| Compound | Space group | System | Theory | Remark | Result | experimental value |
|---|---|---|---|---|---|---|
| In2HfSe3 (indium hafnium selenide) | P21/m | two-dimensional crystal, 2 layers | rVV10 | - | hole conductivity effective mass (directional harmonic mean) 0.496 m₀ | - |
| Tb2Au2Sn intermetallic | P4/mbm | - | r²SCAN | - | bare plasma frequency ω_pl 4.32 eV; rms electron group velocity at E_F 6.65 ×10⁵ m/s; interconnect figure of merit ρλ 18.5 ×10⁻¹⁶ Ω m²; plasma frequency along the direction where it is lowest 3.16 eV; highest plasma frequency ω_p in any direction 6.00 eV; ρ × λ (best axis) 9.55 ×10⁻¹⁶ Ω m² | - |
| Sr3Mg2Cd2La | I4mm | - | r²SCAN | - | atomic volume 33.6 Å³ per atom | - |
| CoPd3 | P4/mmm | +1% biaxial strain in the (001) plane | GGA-PBEsol | - | lowest zone-center optical phonon frequency (negative if imaginary) 116.3 cm-1 | - |
| monoclinic ZrO2 | - | interstitial zinc | HSE | further charges may be stable | ε(2+/0) − E_v 4.21 eV; E_c − ε(2+/0) 1.05 eV | - |
| Ba2IrCu intermetallic | R3m | - | r²SCAN | - | T_c using a Morel–Anderson pseudopotential μ* of 0.10 0.00 K; T_c using a Morel–Anderson pseudopotential μ* of 0.16 0.00 K | - |
| Gd3AlO6 (gadolinium aluminum oxide) | Cmc21 | - | r²SCAN | - | magnetic moment per atom 0.70 μB/atom | - |
| amorphous Si0.52Al0.35Y0.13O1.39N0.25 | - | - | r2SCAN+rVV10 | a learned potential made the glass | Cahill–Pohl κ_min at 300 K 1.2 W m-1 K-1; Cahill–Pohl κ_min(T → ∞) 1.5 W m-1 K-1; P-wave velocity V_P 6.69 km/s; shear wave velocity 3.76 km/s | - |
| Fe2Co3PdNi2 | Cmmm | - | EAM (force field) | without LO-TO splitting | top zone-centre optical mode 289 cm-1 | - |
| Cu2MgSiSe2S2 | Fmm2 | silicon vacancy defect | r2SCAN with HSE06 band edges | - | unpaired electron count at charge -1 1; unpaired electron count at charge -3 1 | - |
| ordered Al0.25Ga0.75N | Amm2 | - | TASK | - | electron effective mass 0.25 m₀ | - |
| Hf4TlGaN2 | P-6m2 | - | PET-OMat-S (machine-learned potential) | - | atomic volume 16.4 Å³ per atom | - |
| SiP2O7 | P21/c | at 300 K | r²SCAN | - | wavenumber below which modes carry 50% of the heat in a polycrystal with 100 nm grains 159 cm-1; wavenumber below which modes carry 90% of the heat in a polycrystal with 100 nm grains 394 cm-1 | - |
| P6/mmm NbB2(10-11) on Pm-3m CsPbBr3(100) | - | - | r2SCAN+rVV10 | this method failed a lab check: work of separation | ideal work of separation (W_sep) 0.714 J/m^2 | - |
| Ag2CdSiTe3S | Cm | - | r2SCAN+rVV10 and r2SCAN | - | stiffness matrix element C44 17.6 GPa; stiffness matrix element C55 20.3 GPa; stiffness matrix element C66 9.1 GPa; stiffness matrix element C15 0.0 GPa; stiffness matrix element C25 1.4 GPa; stiffness matrix element C35 0.5 GPa | - |
| CaP (calcium phosphide) | P-62m | oxygen substituting for phosphorus, site 4h at 1/3 2/3 0.2 | HSE | further charges may be stable | ε(+/-) − E_v 0.13 eV; E_c − ε(+/-) 0.87 eV | - |
| Zr3GeO8 | I-42m | N on O's site, site 8i at 0.21 0.21 0.41, in the growth that favours it most | r2SCAN with HSE06 band edges | further charges may be stable | formation energy ΔE_f with the Fermi level at the center of the bandgap 2.18 eV | - |
| CH10AlFN2O6P2 | Cmcm | - | r2SCAN+rVV10 | - | max. phonon frequency 3276 cm-1; highest LO phonon frequency at Γ 3276 cm-1; centroid of the phonon DOS 1053 cm-1; first-moment Debye temperature 2020 K; largest phonon DOS gap 1240 cm-1; vibrational zero-point energy 195.9 meV/atom | - |
| S | P21/c | -1.2% biaxial strain in the (100) plane | HSE03 | - | computed min. direct gap 3.118 eV | - |
| Ni2ThSe4 (nickel thorium selenide) | I41/a | - | r2SCAN with the gap of HSE06, with independent particles | - | k (film, λ = 248 nm) 1.67; film n at 248 nm 2.71 | - |
| NbMoAlC | P63mc | neutral Al vacancy, 32-atom cell | PBEsol+DMFT | - | max. long-lived d moment (PM state) 0.099 μB; maximum instantaneous local moment of a d shell 1.752 μB | - |
| SrLaGaO4 (strontium lanthanum gallium oxide) | I4mm | - | r²SCAN | - | refractive index for light polarized perpendicular to the c axis 2.039; refractive index n_c (E ∥ c) 2.078 | SrLaGaO4 (alloy, I4/mmm): refractive index = 2.0189 (in the basal plane, ellipsometry at 488 nm), refractive index = 2.053 (along c, ellipsometry at 488 nm) |
| ScTaN2O | Ima2 | - | GGA-PBEsol | - | atomic volume 11.5 Å³ per atom | - |
| WCo4Al3 intermetallic | I4/mmm | - | EAM (force field) | - | lowest zone-center optical phonon frequency (negative if imaginary) 87.63 cm-1 | - |
| Ru2PtAl3 | Cmmm | - | r²SCAN | - | stiffness matrix element C44 125 GPa; stiffness matrix element C55 129 GPa; stiffness matrix element C66 148 GPa | - |
| Ba2BiFeO5 (barium bismuth iron oxide) | Cmc21 | - | HSE | - | largest absolute integrated magnetization in any Fe atomic sphere 3.71 μB; largest absolute integrated magnetization in any O atomic sphere 0.23 μB | - |
| C32H22F10N2O6 | P-1 | O vacancy, site 2i at 0.23 0.3 0.81, in equilibrium with the phases into which the crystal would decompose | r2SCAN+rVV10 with HSE06 band edges | - | defect formation energy of the 0 charge state for E_F at the valence band edge 0.86 eV; defect formation energy of the -1 charge state for E_F at the valence band edge 4.59 eV | - |
| Ti2Al | P63/mmc | - | vdW-DF3-opt2 | - | density of states within about 0.2 eV of the Fermi energy 1.141 states/eV per atom | - |
| In4P3Bi | P-43m | - | r²SCAN | - | lowest zone-center optical phonon frequency (negative if imaginary) 47.12 cm-1 | - |
| Cd5ZnSe4Te2 | P3m1 | - | PET-OMat-S+D3(BJ) (machine-learned potential) | - | E_form -0.47 eV/atom | - |
| La2Rh3GaGe4 (lanthanum rhodium gallium germanide) | P-4m2 | - | r²SCAN | - | ε′(633 nm) -2.3; ε_2 at 633 nm 13 | - |
| Rb3NbS4 (rubidium niobium sulfide) | Pnma | - | r2SCAN+rVV10 shifted to the HSE06 gap | - | optical absorption edge at 1 μm⁻¹ (direct transitions only) 3.59 eV; computed absorption onset energy minus bandgap 0.17 eV; optical absorption edge at 10 μm⁻¹ (direct transitions only) 3.72 eV; coefficient of direct absorption for 589 nm light 0.00 per μm; ideal solar cell efficiency for a 0.5 μm thick absorber with direct absorption only 0.9 % | - |